Calculated properties

1. zinc-blende AlP: r²SCAN harmonic average of the effective mass of holes over crystal directions 0.361 mₑ
2. ordered PbSe0.5S0.5 (P-4m2): r²SCAN (remark: doubtful) harmonic average of the effective mass of holes over crystal directions 0.589 mₑ
3. wurtzite ZnS (P63mc), -1% biaxial strain in the (11-20) plane: GGA-PBEsol harmonic average of the effective mass of holes over crystal directions 0.432 mₑ, Hill shear modulus 33.58 GPa, VRH Young's modulus 88.84 GPa, energy relative to the unstrained structure 2.155 meV atom⁻¹, mean in-plane normal stress in the tension-positive convention -1.404 GPa [experiment: unstrained ZnS (P63mc): hole mass = 1.4 m_e (along c, top), shear modulus = 33.3 GPa (single crystal), Young's modulus = 87.3 GPa (single crystal)]
4. Al3PAs2 (P3m1), -2% biaxial strain in the (10-10) plane: r²SCAN harmonic average of the effective mass of holes over crystal directions 0.312 mₑ
5. defect chalcopyrite HgGa2S4 (I-4): BLYP+D3(BJ) harmonic average of the effective mass of holes over crystal directions 0.418 mₑ
6. BeZnS2 (P3m1), +1% uniaxial strain along [0001]: GGA-PBEsol harmonic average of the effective mass of holes over crystal directions 0.539 mₑ, Hill shear modulus 44.76 GPa, VRH Young's modulus 113.9 GPa, C11 141.9 GPa, C12 55.76 GPa
7. CaS (Fm-3m), on the lattice of SrS: GGA-PBEsol harmonic average of the effective mass of holes over crystal directions 0.528 mₑ
8. BiSeI (Pnma), on the lattice of BiSI: r2SCAN+rVV10 (remark: doubtful) harmonic average of the effective mass of holes over crystal directions 0.563 mₑ
9. rock-salt NaF (Fm-3m), -1% uniaxial strain along [110]: r2SCAN+D4 harmonic average of the effective mass of holes over crystal directions 2.396 mₑ, energy relative to the unstrained structure 0.407 meV atom⁻¹, applied uniaxial stress (σ > 0 for tension) -0.950 GPa
10. zinc-blende ZnSe: r²SCAN harmonic average of the effective mass of holes over crystal directions 0.278 mₑ [experiment: hole mass = 0.6 m_e (zincblende, 300 K)]
11. GaB3N2P2 (Pmm2), at 2 GPa: GLLB-SC harmonic average of the effective mass of holes over crystal directions 0.449 mₑ
12. In2GaAlP4 (P-4m2), -0.5% biaxial strain in the (001) plane: GGA-PBEsol harmonic average of the effective mass of holes over crystal directions 0.208 mₑ, energy relative to the unstrained structure 0.405 meV atom⁻¹, mean in-plane normal stress in the tension-positive convention -0.545 GPa
13. RbLiTa2O6 (Amm2), -1% biaxial strain in the (001) plane: revPBE harmonic average of the effective mass of holes over crystal directions 1.642 mₑ, energy relative to the unstrained structure 2.749 meV atom⁻¹, mean in-plane normal stress in the tension-positive convention -3.366 GPa
14. NaCaBr3 (Pm-3m): r²SCAN (remark: doubtful) harmonic average of the effective mass of holes over crystal directions 1.434 mₑ
15. Al6As2PSb3 (P31m): SCAN harmonic average of the effective mass of holes over crystal directions 0.261 mₑ
16. hexagonal CdSe, at 2 GPa: GGA-PBEsol harmonic average of the effective mass of holes over crystal directions 0.174 mₑ [experiment: CdSe (P63mc) at ambient pressure: hole mass = 0.6 m_e (density-of-states)]
17. ordered CdS0.75Se0.25 (R3m): MS2 harmonic average of the effective mass of holes over crystal directions 0.354 mₑ
18. Al5BN6 (P31m): GGA-PBEsol harmonic average of the effective mass of holes over crystal directions 0.699 mₑ, Hill shear modulus 134.5 GPa, VRH Young's modulus 335.6 GPa, highest Γ-point phonon frequency of the simulation cell 814.5 cm-1, alloy formation enthalpy from the P63mc parent compounds AlN and BN 108.6 meV atom⁻¹, Poisson's ratio (Voigt–Reuss–Hill average) 0.248
19. Cs2HgO2 (I4/mmm): GGA-PBE harmonic average of the effective mass of holes over crystal directions 1.724 mₑ
20. NiAs2 (C2/c): GGA-PBEsol (remark: doubtful: the gap is so narrow that the bands may be inverted) harmonic average of the effective mass of holes over crystal directions 0.494 mₑ
21. zinc-blende GaP (F-43m): RPBE harmonic average of the effective mass of holes over crystal directions 0.189 mₑ [experiment: hole mass = 0.5 m_e (zincblende, 300 K)]
22. rock-salt CsF (Fm-3m): GGA-PBE harmonic average of the effective mass of holes over crystal directions 2.179 mₑ, Hill shear modulus 9.54 GPa, VRH Young's modulus 24.83 GPa, C11 37.52 GPa, C12 12.58 GPa [experiment: shear modulus = 9.61 GPa (NaCl structure, polycrystal, 298 K, Voigt-Reuss-Hill average of single-crystal constants, from single-crystal elastic constants), Young's modulus = 25.41 GPa (NaCl structure, polycrystal, 298 K, Voigt-Reuss-Hill average of single-crystal constants, from single-crystal elastic constants), C11 = 44.06 GPa (NaCl structure), C12 = 15.4 GPa (rocksalt)]
23. Ruddlesden-Popper Sr2TiO4, -1% biaxial strain in the (001) plane: WC harmonic average of the effective mass of holes over crystal directions 1.408 mₑ, energy relative to the unstrained structure 2.514 meV atom⁻¹, mean in-plane normal stress in the tension-positive convention -3.066 GPa
24. GaAl2N3 (I4/mmm), +3% uniaxial strain along [100], other dimensions held: rev-vdW-DF2 (remark: doubtful) harmonic average of the effective mass of holes over crystal directions 0.563 mₑ
25. Li2TaSbO6 (R3), +2.4% biaxial strain in the (11-20) plane, other dimensions held: RPBE (remark: doubtful) harmonic average of the effective mass of holes over crystal directions 2.496 mₑ
26. zinc-blende ZnO: PBEsol+D3(BJ) harmonic average of the effective mass of holes over crystal directions 0.285 mₑ [experiment: ZnO (P63mc): hole mass = 0.59 m_e (overall value)]
27. PbAs2O6 (P-31m): r²SCAN harmonic average of the effective mass of holes over crystal directions 0.610 mₑ
28. C (Fd-3m): PBE+D4 harmonic average of the effective mass of holes over crystal directions 0.344 mₑ [experiment: hole mass = 1.1 m_e (diamond, single crystal, effective mass from Hall data, natural p-type, Hall measurements)]
29. KMgH3 (Pm-3m), -2.25% uniaxial strain along [111]: GGA-PBE harmonic average of the effective mass of holes over crystal directions 0.700 mₑ
30. InBN2 (P-4m2): DFT-LDA harmonic average of the effective mass of holes over crystal directions 0.334 mₑ, Hill shear modulus 119.6 GPa, VRH Young's modulus 306.2 GPa, C11 419.2 GPa, C12 78.43 GPa
31. BaSrPt2O6 (P-6m2): LAK harmonic average of the effective mass of holes over crystal directions 1.921 mₑ
32. AlBN2 (R3m), +3% biaxial strain in the (0001) plane, other dimensions held: GGA-PBEsol (remark: doubtful) harmonic average of the effective mass of holes over crystal directions 0.723 mₑ